Calculated properties

With r²SCAN, we obtain for PuIr6Si4 in P-6m2 an energy above the hull (EAH) of 0.0 meV atom⁻¹, a cohesive energy of 6.73 eV/atom, a total DOS at the Fermi energy of 0.44 per eV per atom, a Sommerfeld parameter γ from the bare DOS at EF of 11.4 mJ/(mol K²), a mass density of 15.44 g cm⁻³ and a spin-orbit-corrected formation energy per atom of -0.832 eV/atom. With r²SCAN, we obtain for Ag2(O2)F3 in No. 2 an energy above the hull (EAH) of 77 meV atom⁻¹, a cohesive energy of 2.84 eV/atom, a total DOS at the Fermi energy of 0.07 per eV per atom, a Sommerfeld parameter γ from the bare DOS at EF of 1.19 mJ/(mol K²) and a mass density of 5.20 g cm⁻³. With PBEsol+DMFT, we obtain for a (11-20)-oriented surface of vanadium iron antimonide (VFeSb) in No. 194 (8.7-Å-thick slab) a Sommerfeld constant of 28.323 mJ/(mol K²). With r²SCAN, we obtain for amorphous titanium-magnesium-zirconium-nitrogen (30 at.% Ti, 28 at.% Mg, 23 at.% Zr and 19 at.% N) (remark: a learned potential made the glass; some cells are partly ordered) a D(EF) of 0.71 per eV per atom and a bare band specific-heat coefficient γb of 2.0 ×10⁻⁴ k_B/K per atom. Calculations on intermetallic V4Mn5Fe in No. 123 with r²SCAN yield an energy above the hull (EAH) of 48 meV atom⁻¹, a cohesive energy of 4.09 eV/atom, a total DOS at the Fermi energy of 0.64 per eV per atom, a Sommerfeld parameter γ from the bare DOS at EF of 15.1 mJ/(mol K²) and a mass density of 6.78 g cm⁻³. Calculations on GaB3N4 in P-43m with GGA-PBEsol yield an average ε∞ of 4.994, a coefficient of linear expansion at 300 K averaged over the three principal axes of 2.806 ppm/K, a mode-averaged Grüneisen parameter at T = 300 K of 0.981, an isobaric heat capacity at 300 K of 93.44 J/(mol K), an entropy at 298.15 K of 54.256 J/(mol K) and a n_avg (long-wavelength limit, mean over directions) of 2.235. Calculations on intermetallic Pd6NiBi in No. 123 with PBEsol+DMFT yield a Sommerfeld constant of 28.208 mJ/(mol K²). With r²SCAN+rVV10, we obtain for Ta3Te4S2 in No. 156 an energy above the hull (EAH) of 113 meV atom⁻¹, a cohesive energy of 5.18 eV/atom, a total DOS at the Fermi energy of 0.55 per eV per atom, a Sommerfeld parameter γ from the bare DOS at EF of 11.70 mJ/(mol K²), a mass density of 8.15 g cm⁻³ and a spin-orbit-corrected formation energy per atom of -0.598 eV/atom. Calculations on Y2CrSbO7 in No. 74 with harmonic phonons (r²SCAN, with PBEsol+U's Born charges) yield a high-to-low edge ratio of the lowest-lying vibrational band gap at the r2SCAN level (1 if no gap opens) of 1.02, a zero-point energy (r2SCAN) of 68.9 meV atom⁻¹, a phonon entropy at 298 K calculated with r2SCAN of 198 J/(mol K) and a CV(298 K) from r2SCAN harmonic phonons of 207 J/(mol K). With r²SCAN, we obtain for strontium platinum phosphide (SrPt5P2) in No. 71 an energy above the hull (EAH) of 101 meV atom⁻¹, a cohesive energy of 5.32 eV/atom, a total DOS at the Fermi energy of 0.60 per eV per atom, a Sommerfeld parameter γ from the bare DOS at EF of 11.36 mJ/(mol K²), a mass density of 13.7 g cm⁻³ and a spin-orbit-corrected formation energy per atom of -0.665 eV/atom. Calculations on intermetallic Pt2MgGa in No. 123 with PET-OMAD-S (machine-learned potential) yield a lowest Γ-point phonon frequency excluding acoustic modes (imaginary reported as negative) of 64.38 cm-1, a coefficient of linear expansion at 300 K averaged over the three principal axes of 12.92 ppm/K, a mode-averaged Grüneisen parameter at T = 300 K of 2.196, an isobaric heat capacity at 300 K of 96.88 J/(mol K) and an entropy at 298.15 K of 145.68 J/(mol K). Calculations on EuMnOsP2 in I-4m2 with r²SCAN yield an energy above the hull (EAH) of 51 meV atom⁻¹, a cohesive energy of 4.91 eV/atom, a total DOS at the Fermi energy of 0.53 per eV per atom, a Sommerfeld parameter γ from the bare DOS at EF of 6.30 mJ/(mol K²), a mass density of 8.76 g cm⁻³ and a spin-orbit-corrected formation energy per atom of -0.850 eV/atom. Calculations on intermetallic Ca2PdGa in No. 160 with r²SCAN+rVV10 yield an energy above the hull (EAH) of 103 meV atom⁻¹, a cohesive energy of 3.53 eV/atom, a total DOS at the Fermi energy of 0.69 per eV per atom, a Sommerfeld parameter γ from the bare DOS at EF of 6.44 mJ/(mol K²) and a mass density of 3.71 g cm⁻³. With GGA-PBEsol, we obtain for SrCuSF in No. 129 a lowest Γ-point phonon frequency excluding acoustic modes (imaginary reported as negative) of 76.70 cm-1, a coefficient of linear expansion at 300 K averaged over the three principal axes of 20.58 ppm/K, a mode-averaged Grüneisen parameter at T = 300 K of 1.995, an isobaric heat capacity at 300 K of 95.92 J/(mol K) and an entropy at 298.15 K of 129.52 J/(mol K). Calculations on intermetallic Sc3Ni2Os4 in No. 63 with r²SCAN, quasi-harmonic to first order, at constant pressure, with the electrons' part, if any yield a CP (r²SCAN, T = 300 K) of 218.7 J/(mol K). Calculations on RuCu4Ag4 in I4/mmm with PBEsol+DMFT yield a Sommerfeld constant of 28.233 mJ/(mol K²). With PBEsol+DMFT, we obtain for nickel tin antimonide (Ni2SnSb) in No. 187 (+0.75% (11-20) biaxial strain) a Sommerfeld constant of 6.272 mJ/(mol K²). Calculations on FeGa4Al in I4/mcm with r²SCAN yield an energy above the hull (EAH) of 49 meV atom⁻¹, a cohesive energy of 3.32 eV/atom, a total DOS at the Fermi energy of 0.33 per eV per atom, a Sommerfeld parameter γ from the bare DOS at EF of 4.68 mJ/(mol K²) and a mass density of 6.34 g cm⁻³. With r²SCAN, we obtain for ZrVMo in Imma an energy above the hull (EAH) of 0.0 meV atom⁻¹, a cohesive energy of 5.43 eV/atom, a total DOS at the Fermi energy of 0.96 per eV per atom, a Sommerfeld parameter γ from the bare DOS at EF of 6.81 mJ/(mol K²) and a mass density of 7.59 g cm⁻³. Calculations on amorphous Ge33Se53Te14 with r²SCAN+rVV10 (remark: a learned potential made the glass) yield a vibrational entropy at 300 K of 4.94 k_B per atom and a zero-point energy per atom of 27.0 meV atom⁻¹. Calculations on LiBiBr4 in C2/m with r²SCAN+rVV10, harmonic yield a high-to-low edge ratio of the lowest-lying vibrational band gap at the r2SCAN level (1 if no gap opens) of 1, a zero-point energy (r2SCAN) of 20.4 meV atom⁻¹ and a phonon entropy at 298 K calculated with r2SCAN of 274.2 J/(mol K). Calculations on iron iridium boride (Fe9Ir3B4) in No. 6 with r²SCAN yield an energy above the hull (EAH) of 42 meV atom⁻¹, a cohesive energy of 5.70 eV/atom, a total DOS at the Fermi energy of 0.50 per eV per atom, a Sommerfeld parameter γ from the bare DOS at EF of 18.7 mJ/(mol K²), a mass density of 11 g cm⁻³ and a spin-orbit-corrected formation energy per atom of -0.191 eV/atom. With PBEsol+DMFT, we obtain for CoNi3Al2 in Cm a Sommerfeld constant of 21.306 mJ/(mol K²). Calculations on V2Pd5Au5 in P-1 with r²SCAN yield an energy above the hull (EAH) of 24 meV atom⁻¹, a cohesive energy of 4.08 eV/atom, a total DOS at the Fermi energy of 0.56 per eV per atom, a Sommerfeld parameter γ from the bare DOS at EF of 15.7 mJ/(mol K²), a mass density of 14.07 g cm⁻³ and a spin-orbit-corrected formation energy per atom of -0.183 eV/atom. With r²SCAN, we obtain for intermetallic TiPd4Au2 in No. 12 an energy above the hull (EAH) of 43 meV atom⁻¹, a cohesive energy of 4.38 eV/atom, a total DOS at the Fermi energy of 0.65 per eV per atom, a Sommerfeld parameter γ from the bare DOS at EF of 10.64 mJ/(mol K²), a mass density of 13.18 g cm⁻³ and a spin-orbit-corrected formation energy per atom of -0.394 eV/atom. Calculations on intermetallic NaCdBi in No. 186 with r²SCAN+rVV10 yield an energy above the hull (EAH) of 0.0 meV atom⁻¹, a cohesive energy of 2.00 eV/atom, a total DOS at the Fermi energy of 0.014 per eV per atom, a Sommerfeld parameter γ from the bare DOS at EF of 0.09 mJ/(mol K²), a mass density of 6.94 g cm⁻³ and a spin-orbit-corrected formation energy per atom of -0.320 eV/atom. Calculations on intermetallic TaTiCo6 in No. 25 (+2% (001) biaxial strain) with PBEsol+DMFT yield a Sommerfeld constant of 39.688 mJ/(mol K²). Calculations on amorphous Ta-Ti-O (cation ratio Ta:Ti = 60:40) with r²SCAN+rVV10 (remark: a learned potential made the glass) yield a vibrational entropy at 300 K of 2.27 k_B per atom and a zero-point energy per atom of 73.2 meV atom⁻¹. With PBEsol+DMFT, we obtain for the intermetallic Co3Ag2Cu2 (11-20) surface in No. 160 (3.9-Å-thick slab) a Sommerfeld constant of 223.44 mJ/(mol K²). Calculations on intermetallic La3Rh2In4 in No. 174 with r²SCAN yield an energy above the hull (EAH) of 10 meV atom⁻¹, a cohesive energy of 4.36 eV/atom, a total DOS at the Fermi energy of 0.57 per eV per atom, a Sommerfeld parameter γ from the bare DOS at EF of 12.15 mJ/(mol K²) and a mass density of 8.01 g cm⁻³. With r²SCAN, we obtain for Fr2Tl3Pb in C2/c an energy above the hull (EAH) of 27 meV atom⁻¹, a total DOS at the Fermi energy of 0.39 per eV per atom, a Sommerfeld parameter γ from the bare DOS at EF of 5.58 mJ/(mol K²), a mass density of 7.65 g cm⁻³ and a spin-orbit-corrected formation energy per atom of -0.212 eV/atom. Calculations on B20-type MnGe (+3% strain along the [001] axis, no transverse cell relaxation) with PBEsol+DMFT yield a Sommerfeld constant of 23.28 mJ/(mol K²). When unstrained MnGe (P213) is measured, the Sommerfeld coefficient is 16 mJ/(mol K²).